Computed values

| crystal | symmetry | case | theory | remark | enthalpy of formation [eV per atom] | lab value |
|---|---|---|---|---|---|---|
| AgGaSe2 | P42/m | - | LDA | - | -0.26 | AgGaSe2 (I-42d): formation enthalpy = -239.4 kJ/mol (298 K, EMF) |
| Ag2Cu3Cl8 | C2/m | - | r²SCAN+U | - | -0.69 | - |
| Rb2MnI6 | Fm-3m | - | r²SCAN+rVV10 | - | -1.30 | - |
| In4Pd4BiSb3 | P-43m | - | PBEsol | - | -0.35 | - |
| YRhCuZn | F-43m | - | optB88-vdW | doubtful: it includes the strain energy of another functional's geometry | -0.39 | - |
| trigonal RbKZrCl3F3 | P-3, no. 147 | - | r²SCAN | - | -2.97 | - |
| rhombohedral RbNp(AsO4)2 | R-3, no. 148 | - | r²SCAN+U | - | -2.06 | - |
| ScxMg1−xPd3 (x = 0.5) | Pm-3m, no. 221 | configurationally random alloy | r²SCAN | - | -0.67 | - |
| orthorhombic Hf2ZrN | Cmmm, no. 65 | - | RPA@r²SCAN | - | -0.96 | - |
| monoclinic KNaPu2Br8 | P2/m, no. 10 | - | r²SCAN+rVV10 | - | -1.87 | - |
| Cs3Rb2NpF9 | P-3m1 | - | r²SCAN+U | - | -3.27 | - |
| cubic PtGe | P213, no. 198 | - | LDA | - | -0.32 | PtGe (Pnma): formation enthalpy = -90.79 kJ/mol (direct synthesis calorimetry) |
| Rh2O3(II)-type Fe2O3 | Pbcn, no. 60 | - | r²SCAN+U | - | -1.65 | Fe2O3 (hematite, R-3c): formation enthalpy = -824.4 kJ/mol (298 K) |
| YMg2P2 | P-3m1 | - | r²SCAN | - | -1.08 | - |
| ZrTa2Ti3Ge2Si | Amm2 | - | rSCAN | - | -0.69 | - |
| tetragonal SrNiZnAl2 | I4mm, no. 107 | - | PET-OMat-S (machine-learned potential) | - | -0.33 | - |
| RhPd2Sn4 | R-3m | - | r²SCAN | - | -0.40 | - |
| orthorhombic Pb2SeTe | Imma, no. 74 | - | GAM | - | -0.36 | - |
| orthorhombic ZnNiCu | Imma, no. 74 | - | HSE06 | doubtful: it includes the strain energy of another functional's geometry | 0.06 | - |
| chalcopyrite AgInTe2 | - | - | LDA | - | -0.20 | formation enthalpy = -123 kJ/mol |
| orthorhombic Cu2CdSiS2Te2 | Fmm2, no. 42 | - | LAK | doubtful: it includes the strain energy of another functional's geometry | -0.43 | - |
| rhombohedral ZrTa2SiC4 | R3m, no. 160 | - | SevenNet-l3i5 (machine-learned potential) | - | -0.31 | - |
| triclinic C5H11N13O7 | P-1, no. 2 | - | r²SCAN+rVV10 | - | -0.23 | - |
| KSbO3-type Bi3Ru3O11 | - | - | r²SCAN | - | -1.24 | - |
| monoclinic Fe4(PO4)3 | C2/c, no. 15 | - | r²SCAN+U | - | -2.16 | - |
| Rh3Zn2Ge2 | R-3m | - | r²SCAN | - | -0.43 | - |
| cubic VCo2Ge | Fm-3m, no. 225 | - | HSE06 | - | -0.34 | - |
| monoclinic GaPS2Se2 | C2, no. 5 | - | PET-OMAD-S+D3(BJ) (machine-learned potential) | doubtful: it relaxed to a cell whose proportions differ from the given one's by over 8% | -0.37 | - |
| tetragonal SrCuTeF | P4/nmm, no. 129 | - | r²SCAN | - | -2.13 | - |
| orthorhombic BaPr2NiO5 | Immm, no. 71 | - | r²SCAN | - | -2.88 | - |
| orthorhombic Ca2Ga3 | Immm, no. 71 | - | MACE-MPA-0 (machine-learned potential) | - | -0.46 | - |
| CdTiO3 | R3c | - | r²SCAN | - | -2.52 | CdTiO3 (phase not stated): formation enthalpy = -1231.8 kJ/mol (298 K) |